Formula, Space group, System, lab value, Theory, Remark, Result
HgCN2, P21/c, +3% biaxial strain in the (010) plane, unstrained HgCN2 (P21/c): volume = 15.25 Å³/atom (diffraction), rVV10, -, volume 16.3 Å³ per atom
C28H22CuN8O6, P-1, "(010) surface, ending in H over O (out of CHO), H, half a plane of H, H, 2 N, C, CH (out of CHO) and O", -, r²SCAN+rVV10, -, tensile surface stress τ averaged over in-plane directions 0.2 N/m
TeO2, I-42d, -, "TeO2 (tetragonal 422, P41212): density = 5990 kg/m³, or 5.99 g/cm³", r²SCAN+D4, -, density 6.14 g/cc; energy relative to competing phases 86 meV/atom
Ca8Cu2Au, Cm, -, -, DFT (r2SCAN), -, Bader partial charge averaged over Ca sites 1.04 e; Bader partial charge averaged over Cu sites -2.75 e; Bader partial charge averaged over Au sites -2.86 e
Tm2Ni3B6, Cmmm, -, -, DFT (r2SCAN), -, 11 component of the elastic stiffness tensor in Voigt notation 376 GPa; 12 component of the elastic stiffness tensor in Voigt notation 122 GPa; 13 component of the elastic stiffness tensor in Voigt notation 112 GPa; 22 component of the elastic stiffness tensor in Voigt notation 435 GPa; 23 component of the elastic stiffness tensor in Voigt notation 93.2 GPa; 33 component of the elastic stiffness tensor in Voigt notation 372 GPa
TaP, I4_1md, -, -, DFT-LDA, -, ΔHf -1.04 eV atom⁻¹
FeBr3, R-3, -, -, r²SCAN+U+rVV10, -, mean onsite force constant of the iron atoms 115 N/m; mean onsite force constant of the bromine atoms 74 N/m
AuSc6Se5, C2/m, -, -, DFT (r2SCAN), -, mean atoms-in-molecules (AIM) basin volume for Au 33.2 Å³; mean atoms-in-molecules (AIM) basin volume for Sc 11.4 Å³; mean atoms-in-molecules (AIM) basin volume for Se 29.5 Å³
Ti2RuZn, P4/mmm, -, -, DFT (r2SCAN), "metallic, and in good metals electrons carry most of the heat", electronic contribution to the thermal conductivity at 300 K (Wiedemann–Franz law) 31 W/(m K); Pugh's ratio B/G 1.96; longitudinal wave speed cL 6.20 km/s; sound velocity vT (shear mode) 3.42 km/s; mean acoustic wave velocity 3.81 km/s; characteristic Debye temperature Θ 461 K; minimum lattice thermal conductivity κ_min 1.2 W/(m K)
CrB-type VB, Cmcm, +1.2% biaxial strain in the (100) plane, unstrained VB (Cmcm): volume = 9.43 Å³/atom (diffraction), DFT (r2SCAN), -, volume 9.1 Å³ per atom
La2FeIrSi4, Amm2, -, -, DFT (r2SCAN), -, logarithmic volume derivative of the magnetic moment 3.88; bulk modulus (K) 110 GPa
Ga2Hf5N3, R-3m, -, -, DFT (r2SCAN), "metallic, and in good metals electrons carry most of the heat", Pugh's ratio B/G 1.53; longitudinal wave speed cL 5.34 km/s; sound velocity vT (shear mode) 3.16 km/s; mean acoustic wave velocity 3.50 km/s; characteristic Debye temperature Θ 426 K; minimum lattice thermal conductivity κ_min 1.1 W/(m K)
FeCo3Ni3, Cm, -, -, EAM (force field), without LO-TO splitting, top zone-centre optical mode 289 1/cm
Cu3N, Pm-3m, -, -, MACE-MPA-0 (machine-learned potential), -, frequency of the lowest Γ-point optical mode (negative values denote imaginary frequencies) 88.77 1/cm
burpalite (Na2CaZrSi2O7F2), -, "v(Si) defect, site 4e at 0.35 0.62 0.83", -, r²SCAN with HSE06 band edges, further charges may be stable, ε(0/2−) − Ev 2.77 eV; Ec − ε(0/2−) 3.96 eV; ε(2−/4−) − Ev 3.50 eV; Ec − ε(2−/4−) 3.23 eV
Sr3Sc2O5Te, P4/mmm, -, -, DFT (r2SCAN), -, conduction-band density-of-states effective mass 0.53 m_e; Nc at 300 K 9.6e+18 per cm³; ΔE to next CB 0.16 eV; effective mass of a hole (m*h) 0.69 m_e; mh* (DOS) 3.9 m_e; effective density of states for holes at T = 300 K 2e+20 per cm³
"amorphous germanium-tellurium-selenium (30 at.% Ge, 37 at.% Te and 33 at.% Se)", -, -, -, r²SCAN with HSE06's shift, a learned potential made the glass, n (λ = 1550 nm) 3.357
Ti3PdO, Cmcm, -, -, DFT (r2SCAN), -, hyperbolic bandwidth 0.00 eV; absorptive part ε2 of the interband dielectric function averaged from 800 to 2500 nm 45
BiSeCl, Pnma, -, -, r²SCAN+rVV10, without LO-TO splitting, top zone-centre optical mode 216 1/cm
BaSb2As, C2/m, -, -, r²SCAN+rVV10, -, 11 component of the elastic stiffness tensor in Voigt notation 60.6 GPa; 12 component of the elastic stiffness tensor in Voigt notation 24.1 GPa; 13 component of the elastic stiffness tensor in Voigt notation 26.0 GPa; 22 component of the elastic stiffness tensor in Voigt notation 62.1 GPa; 23 component of the elastic stiffness tensor in Voigt notation 18.4 GPa; 33 component of the elastic stiffness tensor in Voigt notation 55.8 GPa
(110) alpha-MgSO4 surface, -, "top layer a half-occupied layer of Mg, then O", -, DFT (r2SCAN), -, out-of-plane displacement of outer magnesium atoms (positive away from the slab centre) -1.10 Å
Ca3BeON2, P4/mmm, -, -, DFT (r2SCAN), -, conduction-band density-of-states effective mass 0.40 m_e; Nc at 300 K 6.4e+18 per cm³; ΔE to next CB 0.51 eV; effective mass of a hole (m*h) 0.99 m_e; mh* (DOS) 2.0 m_e; effective density of states for holes at T = 300 K 6.9e+19 per cm³
(121) perovskite GdNiO3 surface, Pnma, -, -, RPBE, -, ΔE_O (RPBE) 2.31 eV; ΔE_Cl (RPBE) 0.16 eV; RPBE adsorption energy difference E_ads(O) − E_ads(Cl) 2.15 eV
Cs2SrSi4, R3, -, -, DFT (r2SCAN), -, density 3.25 g/cc; energy relative to competing phases 41 meV/atom; cohesive energy per atom 3.36 eV atom⁻¹
Ba5Ga3Al2Sn, P-6m2, -, -, DFT (r2SCAN), -, ε1 at 633 nm 2.7; ε″(633 nm) 20
LiInSnSe4, I-4, -, -, r²SCAN+rVV10, -, volume 27.8 Å³ per atom
Ag4Sb3S8, R-3m, -, -, DFT (r2SCAN), -, reflectivity at 450 nm 35 %; reflectivity at 550 nm 30 %; reflectivity at 633 nm 29 %; reflectivity at 650 nm 28 %
K2SCl4Br2, I4/m, "(101) surface, 17.0 Å film", -, hybrid DFT (HSE06), -, calculated smallest direct gap 2.699 eV
Mg2ZrAu3, P4/mmm, -, -, DFT (r2SCAN), -, Mg–Au nearest-neighbor distance 2.83 Å; Zr–Au nearest-neighbor distance 2.96 Å
Nb3VO8, Cm, -, -, r²SCAN+U, -, Pugh's ratio B/G 2.81; longitudinal wave speed cL 6.86 km/s; sound velocity vT (shear mode) 3.37 km/s; mean acoustic wave velocity 3.78 km/s; characteristic Debye temperature Θ 475 K; minimum lattice thermal conductivity κ_min 1.3 W/(m K)
MgGeSb2, I-42d, "Al on Ge's site, in the growth that favours it most", -, r²SCAN+rVV10 with HSE06 band edges, -, defect formation energy with EF halfway between the VBM and CBM -0.08 eV
C26H26O8, P-1, -, -, DFT (r2SCAN), -, r2SCAN gap without SOC 2.91 eV